{"formula": "calcium bismuth fluoride (Ca2BiF)", "sg": "P2_1/c", "xc": "r2SCAN and r2SCAN+rVV10", "static permittivity": 18.9}
{"formula": "BaIn2 intermetallic", "sg": "Imma", "xc": "hybrid DFT (HSE06)", "lowest optical phonon at the zone centre (negative if imaginary) [cm⁻¹]": 62.48}
{"formula": "Sn5SSe4", "sg": "I4/mmm", "case": "(100) surface, 4.2 Å film", "xc": "DFT (PBEsol)", "surface electron affinity [eV]": 3.69}
{"formula": "Mg3BiN", "sg": "P63/mmc", "case": "temperature: 600, bands: hse06, carriers: holes, doping: 19", "xc": "phonons at Γ and the response to a field (r2SCAN+rVV10)", "static permittivity, as AMSET was given it": 28.1, "polar phonon's effective energy [meV]": 39}
{"formula": "Bi1 P2 S7 Tl2", "sg": "C2/c", "xc": "HSE06+D3", "remark": "D3 may have made this false", "calculated band gap [eV]": 2.79}
{"formula": "cubic TlCl (110) contacted by cubic Al (110)", "xc": "r2SCAN+rVV10 with HSE06 band edges", "remark": "this method failed a lab check: a barrier's change between two metals on one substrate", "electron barrier [eV]": 0.00885, "hole barrier [eV]": 2.26}
{"formula": "cesium neptunium bromide (CsNpBr6)", "sg": "R-3m", "xc": "r2SCAN+rVV10", "electron density of states mass [m_e]": 3.6, "effective density of conduction states at 300 K [per cm³]": 1.7e+20, "distance to the next conduction band of its spin [eV]": 0.05, "hole mass [m_e]": 5.0, "hole density of states mass [m_e]": 5.1, "effective density of valence states at 300 K [per cm³]": 2.9e+20}
{"formula": "lanthanum cobalt germanide (LaCoGe3)", "sg": "I4mm", "xc": "DFT (r2SCAN)", "states at the Fermi level per eV per atom of its element (La 5d)": 0.21, "states at the Fermi level per eV per atom of its element (La 4f)": 0.099, "states at the Fermi level per eV per atom of its element (Co 3d)": 0.63, "states at the Fermi level per eV per atom of its element (Ge 4s)": 0.040, "states at the Fermi level per eV per atom of its element (Ge 4p)": 0.21}
{"formula": "CaLa5Te6", "sg": "C2/m", "xc": "r2SCAN+rVV10", "energy of formation [eV per atom]": -1.84}
{"formula": "Fe1 K2 O8 P2", "sg": "P-3", "xc": "r2SCAN+U", "mean Bader basin volume (K) [Å³]": 19.8, "mean Bader basin volume (Fe) [Å³]": 7.2, "mean Bader basin volume (P) [Å³]": 2.8, "mean Bader basin volume (O) [Å³]": 15.9}
{"formula": "sodium barium lanthanum chloride (NaBaLaCl6)", "sg": "P3", "xc": "MACE-MPA-0 (machine-learned potential)", "elastic constant C44 [GPa]": 19.19, "Poisson's ratio (Hill average)": 0.297, "longitudinal speed of sound in a polycrystal [km/s]": 3.898, "transverse speed of sound in a polycrystal [km/s]": 2.095, "elastic Debye temperature [K]": 232.7}
{"formula": "bismuth iodide (BiI2)", "sg": "C2/m", "xc": "M06-SX", "calculated band gap [eV]": 1.48}
{"formula": "α-V2O5", "sg": "Pmmn", "case": "(100)-plane biaxial strain: +3%, cell clamped out of plane", "xc": "r2SCAN+D3(BJ)", "remark": "without LO-TO splitting", "top optical phonon [cm⁻¹]": 1049, "measured": "unstrained V2O5 (Pmmn): highest zone-centre phonon = 992 cm⁻¹ (Raman spectroscopy)"}
{"formula": "InSbTe3", "sg": "P21/m", "case": "electrons", "xc": "r2SCAN with spin–orbit coupling", "remark": "The undoped crystal's own electrons and holes change the coefficient by 10 μV/K or more up to 10²⁰ per cm³ at 300 K, up to 10²⁰ at 600 K and up to 10²⁰ at 900 K, and the second set's often at heavier doping and lower temperature too. Those values hang on the overlap, and on giving electrons and holes the same relaxation time. r2SCAN can close a real gap. HSE06 gives these bands no gap", "highest power factor over relaxation time (300 K) [×10¹⁰ W/(m K² s)]": 10, "highest power factor over relaxation time (600 K) [×10¹⁰ W/(m K² s)]": 30, "highest power factor over relaxation time (900 K) [×10¹⁰ W/(m K² s)]": 45}
{"formula": "calcium ruthenium boride (CaRu4B4)", "sg": "P4_2/n", "xc": "DFT (r2SCAN)", "nearest neighbours (B–B) [Å]": 1.78, "nearest neighbours (Ru–B) [Å]": 2.13, "nearest neighbours (Ca–B) [Å]": 2.90}
{"formula": "BaSi0.25Ge0.75O3", "sg": "P2_12_12_1", "case": "configurationally random alloy", "xc": "DFT (r2SCAN)", "mixing energy [meV/atom]": 2.2, "interaction parameter [eV per shared site]": 0.059, "density [g/cm³]": 4.87, "volume above Vegard's law [%]": 0.0}